DFT results

r²SCAN+rVV10 predicts that Fr2LiSbBr6 (space group Fm-3m) has a formation energy per atom of -1.47 eV per atom.

PBEsol+DMFT gives HfCoP (space group P-62m) (same cell size and shape as NbCoP) a max. long-lived d moment (PM state) of 0.193 μ_B, a largest instantaneous d-shell magnetic moment of 1.384 μ_B and a quasiparticle mass renormalization of 1.292.

DFT (r2SCAN) gives reidite (ZrSiO4) (temp. 300 K) a lattice thermal conductivity κL of 16 W/m·K, a κL (isotopically pure) of 17 W/m·K, a phonon thermal conductivity for a grain size of 100 nm of 9.9 W/m·K, a lattice thermal diffusivity (D_lat) of 5.9 mm²/s, a volumetric specific heat at constant volume of 2.76 MJ/(m³ K) and an anharmonic phonon line width in % of frequency (heat-capacity-weighted average) of 0.84. Experiment gives ZrSiO4 (zircon, I41/amd) a thermal conductivity of 6 W/(m K).

hybrid DFT (HSE06) predicts that KO (space group Cmce) (+0.75% uniaxial strain along [100]) has a computed lowest direct band-gap energy E_dir of 4.103 eV, an orientationally averaged effective hole mass (harmonic average) of 4.023 m0, an energy relative to the unstrained structure of 0.135 meV/atom and a uniaxial tensile stress (negative in compression) of 0.428 GPa.

r²SCAN+rVV10 with HSE06 band edges predicts that the trigonal GeO2(10-10)/SrMg2Sb2(10-11) interface has a VBM of GeO2 relative to SrMg2Sb2 of -3.44 eV and a CBM of GeO2 relative to SrMg2Sb2 of 0.70 eV.

DFT (r2SCAN) predicts that ZnSe (remark: signs depend on the cell's orientation) has a r41 (ionic) of -0.22 pm/V.

r²SCAN with HSE06 band edges gives Ba on Cu's site in BaCu2Se2 (space group Pnma) (site 4c at 0.06 0.25 0.89, in the growth that favours it most) (remark: further charges may be stable) a defect formation enthalpy with the Fermi energy at midgap of 4.48 eV.

r²SCAN+rVV10 predicts that Cs2CoS2 (space group Ibam) has a DOS effective mass md* of the conduction band of 6.1 m0, an effective DOS Nc (T = 300 K) of 3.8e+20 cm^-3, a gap to the next-higher conduction band in the same spin channel of 0.00 eV, an effective hole mass of 3.8 m0, a hole density-of-states effective mass of 7.2 m0 and a NV (300 K) of 4.8e+20 cm^-3.

DFT (r2SCAN) predicts that NaSbTe2 (space group R3m) has an average electron effective mass of 0.16 m0.

r²SCAN with HSE06 band edges predicts that Br_Se in OsSbSe (space group P21/c) (remark: further charges may be stable) has a (+/0) charge transition level above the VBM of 1.11 eV, a (+/0) charge transition level below the CBM of 0.68 eV, a (0/-) charge transition level above the VBM of 1.26 eV and a (0/-) charge transition level below the CBM of 0.53 eV.

DFT (r2SCAN) predicts that LaPd2Au (space group R-3m) has an ab-plane ρ × λ of 12.03 10⁻¹⁶ Ω m² and a ρ × λ parallel to the c axis of 28.50 10⁻¹⁶ Ω m².

M11 gives 3R-MoSe2 (space group R3m) (-2% strain applied along the [11-20] axis) a computed band-gap energy of 5.57 eV. In experiments on MoSe2 (3-layer polytype, R3m), the optical gap is 1.4 eV (nanostructure, 2 layers, 4 K, photoluminescence).

DFT (r2SCAN) gives SrNi4Sn6 (space group I-42m) a mean Sr Bader volume of 18.2 Å^3, a mean Ni Bader volume of 14.4 Å^3 and a mean Sn Bader volume of 23.9 Å^3.

r²SCAN with HSE06 band edges predicts that H_i in Zn2TiO4 (space group P4322) has a spectral width of the emission at T = 300 K (h⁺ capture, initial q = 0) of 0.59 eV.

r²SCAN+U predicts that CoFeTa4O12 (space group Cmmm) (temp. 300 K) has a frequency at 50% cumulative lattice thermal conductivity of 73 cm⁻¹ and a frequency at 90% cumulative lattice thermal conductivity of 246 cm⁻¹.

DFT (r2SCAN) gives FeCoP2 (space group Pmc21) a minimum Fe–P interatomic distance of 2.18 Å and a minimum Co–P interatomic distance of 2.20 Å.

DFT (r2SCAN) gives Sr2Pd2In3 (space group C2/m) a N(EF) of 0.45 per eV per atom.

HSE06 + spin-orbit coupling predicts that holes in AgBiSnS3 (space group P21/m) has a maximum power factor divided by relaxation time at 300 K of 8.3 ×10¹⁰ W/(m K² s), a maximum power factor divided by relaxation time at 600 K of 22 ×10¹⁰ W/(m K² s) and a maximum power factor divided by relaxation time at 900 K of 33 ×10¹⁰ W/(m K² s).

DD-RSH-CAM gives N_Sn in Ba2Sn (space group Pnma) a (+/0) charge transition level above the VBM of 0.16 eV and a (+/0) charge transition level below the CBM of 0.08 eV.

r²SCAN+U gives FeZrTaO6(100) (space group P42nm) a specific surface energy of 1.24 J m⁻².

DFT (r2SCAN) predicts that TaFeAl (space group Amm2) has a magnetization of 0.26 T and a spin polarisation at the Fermi level of 17 %.

hybrid DFT (HSE06) gives BiMgSc2O6 (space group R3) a magnitude of the largest O magnetic moment within atomic spheres of 0.18 μ_B and a magnitude of the largest Bi magnetic moment within atomic spheres of 0.12 μ_B.

DFT (r2SCAN) predicts that Hf2CSb (space group R-3m) has a volume-specific absorption cross-section σ_abs/V of a small sphere in H₂O (400–700 nm) of 19 μm²/μm³ and a volume-specific absorption cross-section σ_abs/V of a small sphere in H₂O (700–1350 nm) of 5.4 μm²/μm³.

hybrid DFT (HSE06) predicts that HfZr2 (space group P6/mmm) (-0.5% biaxial strain in the (0001) plane) (remark: without LO-TO splitting) has a highest Γ-point phonon frequency of 154 cm⁻¹.